Calculations on orthorhombic Cu2ZnGeSe4 (space group Fmm2, orthorhombic) with r2SCAN yield a volume of 21.8 Å³ per atom. Measurements on Cu2ZnGeSe4 (I-42m) find a volume of 21.73 Å³/atom (diffraction).
With DD-RSH-CAM, we obtain for F_Se in monoclinic ordered SiSe0.5S1.5 (space group Cm, monoclinic) a transition level above valence band (+1/0) of 1.84 eV, a transition level below conduction band (+1/0) of 2.62 eV, a transition level above valence band (0/-1) of 3.06 eV and a transition level below conduction band (0/-1) of 1.40 eV.
With RPBE, we obtain for a (0001)-oriented rhombohedral Zr2Zn3Al surface (space group R-3m, rhombohedral) an adsorption energy of C by RPBE of 1.63 eV.
Calculations on trigonal Ga5AlSb6 (space group P31m, trigonal) with PET-OMat-S+D3(BJ) (machine-learned potential) yield a lowest optical phonon at the zone centre (negative if imaginary) of 37.27 cm⁻¹, a mean lattice thermal conductivity at 300 K of 18.24 W/(m K), a lattice thermal conductivity across the c axis at 300 K of 17.31 W/(m K), a lattice thermal conductivity along the c axis at 300 K of 20.10 W/(m K) and a mean lattice thermal conductivity at 300 K with a single isotope of each element of 18.54 W/(m K).